| Crystal | Symmetry | Case | Theory | Remark | Result | observed |
|---|---|---|---|---|---|---|
| Sc<sub>2</sub>TiS<sub>5</sub> | C2, no. 5 | - | DFT (r2SCAN) | - | energy of formation -1.90 eV per atom | - |
| chalcopyrite magnesium silicon arsenide | I-42d, no. 122 | Li atom occupying a Mg lattice site (Li<sub>Mg</sub>), in the growth that favours it most | r²SCAN with HSE06 band edges | - | formation energy with Fermi level at valence band top (charge 0) 1.21 eV; formation energy with Fermi level at valence band top (charge -1) 1.25 eV | - |
| K<sub>7</sub>BaHfNb<sub>7</sub>O<sub>24</sub> | R3m, no. 160 | - | DFT (r2SCAN) | - | bulk modulus 133 GPa | - |
| VCoB<sub>3</sub> | Cmcm, no. 63 | - | DFT (r2SCAN) | - | rms displacement at 298 K (B, a) 0.063 Å; rms displacement at 298 K (B, b) 0.056 Å; rms displacement at 298 K (B, c) 0.055 Å | - |
| Im-3m Mo(100) on P21 HfZrO4(001) [ferroelectric hafnia (100)] | - | - | r²SCAN+rVV10 | this method failed a lab check: work of separation | work of separation 2.43 J/m² | - |
| KCuS | Pnma | K on Cu's site, in the growth that favours it most | r²SCAN+rVV10 with HSE06 band edges | - | formation energy with Fermi level at valence band top (charge +1) 0.53 eV; formation energy with Fermi level at valence band top (charge 0) 0.86 eV | - |
| ScCoIr | Imma, no. 74 | - | DFT (r2SCAN) | - | states at Fermi level with spin-orbit coupling 0.62 per eV per atom; cohesive energy with spin-orbit coupling 5.66 eV/atom | - |
| Ca<sub>4</sub>Cu<sub>3</sub>Sb<sub>8</sub> | P-4m2, no. 115 | - | r²SCAN+rVV10 | - | reflectance (450 nm) 26 %; reflectance (550 nm) 55 %; reflectance (633 nm) 65 %; reflectance (650 nm) 66 % | - |
| Ba<sub>4</sub>PdPt | C2/c, no. 15 | - | r²SCAN+rVV10 | - | energy of formation -0.52 eV per atom | - |
| CaAgP | P-62m, no. 189 | C atom occupying a P lattice site (C<sub>P</sub>), site 1a at 0 0 0, in the growth that favours it most | r²SCAN with HSE06 band edges | - | formation energy with Fermi level in mid gap 3.36 eV | - |
| TaRu–AlGaN<sub>2</sub>(10-10) interface | - | - | r²SCAN with HSE06 band edges | this method failed its lab check | electron barrier 1.55 eV; hole barrier 2.64 eV | - |
| Ti<sub>3</sub>Mo<sub>2</sub>Ni | P4/mmm, no. 123 | - | DFT (PBEsol) | - | lowest optical phonon at the zone centre (negative if imaginary) 79.36 cm⁻¹ | - |
| Ba4N2BrCl | R-3m | - | r²SCAN + SOC | - | valence spin splitting 0.00 meV; valence spin splitting coefficient α 0.00 eV Å; conduction spin splitting 0.00 meV; conduction spin splitting coefficient α 0.00 eV Å | - |
| GaSnBi<sub>2</sub> | P4/mmm, no. 123 | - | r²SCAN+rVV10 | - | wavelength (dip in reflectance) 390 nm; reflectance (dip in reflectance) 76 % | - |
| Tl<sub>2</sub>Pb<sub>2</sub>O<sub>3</sub> | C2/c, no. 15 | - | DFT (r2SCAN) | - | mean Bader basin volume (Tl) 31.8 Å³; mean Bader basin volume (Pb) 25.7 Å³; mean Bader basin volume (O) 14.5 Å³ | - |
| Tl<sub>2</sub>MgNp<sub>3</sub>O<sub>12</sub> | P-1, no. 2 | - | r²SCAN+U | - | net moment 0.06 μB per atom | - |
| B-Ta2O5 | C2/c | holes | HSE06 + SOC | - | Seebeck coefficient at 600 K (doping 1e+18 per cm³) 764 μV/K; Seebeck coefficient at 600 K (doping 1e+19 per cm³) 565 μV/K; Seebeck coefficient at 600 K (doping 1e+20 per cm³) 368 μV/K; Seebeck coefficient at 600 K (doping 1e+21 per cm³) 178 μV/K | - |
| In<sub>2</sub>GeTe<sub>4</sub> | I-42m, no. 121 | free carriers (electrons) | HSE06 + SOC | - | highest power factor over relaxation time (300 K) 6.2 ×10¹⁰ W/(m K² s); highest power factor over relaxation time (600 K) 19 ×10¹⁰ W/(m K² s); highest power factor over relaxation time (900 K) 35 ×10¹⁰ W/(m K² s) | - |
| substitutional Sn on the Ge site at the GaAs/Ge(110) interface | - | 0.73×10¹⁴ per cm² | DFT (r2SCAN) | - | segregation energy (from the interior of Ge) -0.10 eV; shift of the band offsets (GaAs less Ge) 0.00 eV | - |
| KHf4Nb2N9 | Cmcm | - | DFT (r2SCAN) | - | bulk modulus 79 GPa | - |
| Fd-3m Fe3O4(100) on Pa-3 RuS2(100) | - | - | r²SCAN+rVV10 with HSE06 band edges | this method failed a lab check: a barrier's change between two metals on one substrate | electron barrier 0.00 eV; hole barrier 1.75 eV | - |
| C<sub>4</sub>H<sub>6</sub>FKN<sub>2</sub>O<sub>6</sub>S | P-1, no. 2 | - | r²SCAN+rVV10 | without LO-TO splitting | top optical phonon 3621 cm⁻¹ | - |
| V2Cr3 | I4/mmm | +1% biaxial strain in the (110) plane | r²SCAN+rVV10 | - | volume 12.0 Å³ per atom | - |
| Ba2MgAsP | Cmc21 | - | DFT (r2SCAN) | - | net moment 0.00 μB per atom | - |
| MnNi<sub>3</sub>Ga<sub>2</sub> | P-3m1, no. 164 | +1.5% biaxial strain in the (0001) plane | PBEsol+SOC | - | net moment 0.66 μB per atom | - |
| orthorhombic germanium monosulfide | - | - | HSE06+D3 | D3 may have made this false | electronic permittivity 9.98 | electronic permittivity 14.8 (along c) |
| ZrMoP | P-62m | - | DFT (r2SCAN) | - | thermal pressure at 300 K (a) 3.8 MPa/K; thermal pressure at 300 K (b) 3.8 MPa/K; thermal pressure at 300 K (c) 4.8 MPa/K | - |
| Ti2VC2Si | P3m1 | - | r²SCAN+SOC | - | energy of formation -0.85 eV per atom | - |
| Ba<sub>2</sub>LuO<sub>4</sub> (103) | I4/mmm, no. 139 | a half-occupied layer of O termination above Ba | DFT (r2SCAN) | - | work function 4.77 eV | - |
| ordered Mg<sub>0.5</sub>Zn<sub>0.5</sub>Cl<sub>2</sub> | I4<sub>1</sub>cd, no. 110 | - | DFT (r2SCAN) | - | volume 27.6 Å³ per atom | - |
| vanadium dioxyfluoride (VO<sub>2</sub>F) | Cc, no. 9 | - | DFT (r2SCAN) | - | highest polar longitudinal frequency 1049 cm-1 | - |
| C<sub>5</sub>H<sub>9</sub>NO<sub>3</sub>S | P1, no. 1 | at 3 GPa | r²SCAN+D3(BJ) | - | volume 7.9 Å³ per atom | C5H9NO3S (P1) at ambient pressure: volume 9.70 Å³/atom (298 K, diffraction) |